crystal; symmetry; case; theory; remark; volume [Å^3/atom]; lab value
trigonal CdZn7S5Se3; P3m1; -; DFT (PBEsol); -; 21.0; -
calcium ferrite-type CaAl2O4; Pnma; biaxially strained by +3% in the (001) plane; DFT (PBEsol); -; 9.8; unstrained CaAl2O4 (P21/c): volume 12.76 Å³/atom (diffraction)
orthorhombic Sb2OS2; Cmc2_1; -; r²SCAN+D3(BJ); doubtful: it relaxed to a cell whose proportions differ from the given one's by over 8%; 21.3; Sb2OS2 (P-1): volume 21.36 Å³/atom (diffraction)
rhombohedral VMo2Cr; R-3m; -; DFT (r2SCAN); -; 14.3; -
tetragonal LiZn2GaS4; I-42m; at 10 GPa; hybrid DFT (HSE06); -; 17.6; -
orthorhombic Au2AgSb; Pmc2_1; -; DFT (r2SCAN); -; 20.0; -
Ag4AlGaB2S8; C2; -; DFT (r2SCAN); -; 18.7; -
TaW4Ti; Cmm2; -; vdW-DF2; -; 17.5; -
orthorhombic NaCuSnO3; Pnma; -; DFT (r2SCAN); -; 13.6; -
In5Ga3S8; P3m1; -; rev-vdW-DF2; -; 24.8; -
orthorhombic CaNi2O4; Cmcm; -; r²SCAN+U; -; 9.9; -
tetragonal La4ZnSe3; I4/mmm; -; r²SCAN+rVV10; -; 28.6; -
Sc6AgGa3; P21/m; -; DFT (r2SCAN); -; 20.1; -
ScTiSi; P4/nmm; -; PET-OMAD-S (machine-learned potential); -; 17.6; -
monoclinic CsAg2AuS2; C2/m; -; r²SCAN+rVV10; -; 28.3; -
tetragonal Hf3GeO8; I-42m; -; hybrid DFT (HSE06); -; 10.8; -
rhombohedral RbYIn2Cl6; R3; -; r²SCAN+rVV10; -; 31.5; -
trigonal Ti2TaC2; P-3m1; -; DFT (PBEsol); -; 12.1; -
tetragonal Sc4ZrN5; I4/m; -; PET-MAD-S 1.6 (machine-learned potential); -; 11.4; -
FeGaCl5; C2/c; -; r²SCAN+U+rVV10; -; 25.2; -
tetragonal TaHf2W3; P4/mmm; -; TPSS; -; 17.7; -
rhombohedral SrMg2Au2Al2; R-3m; -; HISS; -; 22.5; -
orthorhombic CaS3; Aea2; -; PBEsol+D3; -; 21.0; -
rhombohedral NaLaTl2I6; R3; -; DFT (r2SCAN); -; 45.8; -